MgHg2ZnSe4 in R3m was studied in HISS, where its average volume per atom equals 26.6 Å^3/atom.
Within r²SCAN+U, LaFeO3 (lanthanum ferrite) in P4mm, tetragonal is found to have an average volume per atom of 12.1 Å^3/atom. In the lab, LaFeO3 (Pnma) shows a volume of 12.14 Å³/atom (275 K, diffraction).
Within optB88-vdW, MgRu2Ge2 in I4/mmm, tetragonal is found to have an average volume per atom of 17.7 Å^3/atom.
MgLa2GeO6 in R-3, rhombohedral (-3% isotropic strain within the (0001) plane) was studied in HSE06, where its average volume per atom equals 11.2 Å^3/atom.
kotulskite (palladium monotelluride) in P6_3/mmc, hexagonal (uniaxial strain ∥ [1-100]: +1.2%) was studied in r²SCAN+rVV10, where its average volume per atom equals 21.6 Å^3/atom. Experiment gives unstrained PdTe (P63/mmc) a volume of 21.17 Å³/atom (diffraction).
BeAs2 in C2/c was studied in HSE06, where its average volume per atom equals 18.7 Å^3/atom.
PbBi7O8Cl8 in Pmm2, orthorhombic was studied in HSE06+D3, where its average volume per atom equals 18.1 Å^3/atom.
Within r2SCAN, Gd(SO3)F in P2_1/m, monoclinic is found to have an average volume per atom of 16.8 Å^3/atom.
CdZn3Se2STe in Cm, monoclinic was studied in r2SCAN, where its average volume per atom equals 24.8 Å^3/atom.
Mn13Ge2 in P-1, triclinic was studied in PBEsol, where its average volume per atom equals 10.9 Å^3/atom.
B7N4P3 in I-4m2, tetragonal (at p = 4.5 GPa) was studied in PBEsol, where its average volume per atom equals 7.9 Å^3/atom.
Ba3SiO5 (tribarium silicate) in P-43m, cubic was studied in MACE-MPA-0 (machine-learned potential), where its average volume per atom equals 19.1 Å^3/atom. Measurements on Ba3SiO5 (I4/mcm) find a volume of 16.62 Å³/atom (diffraction).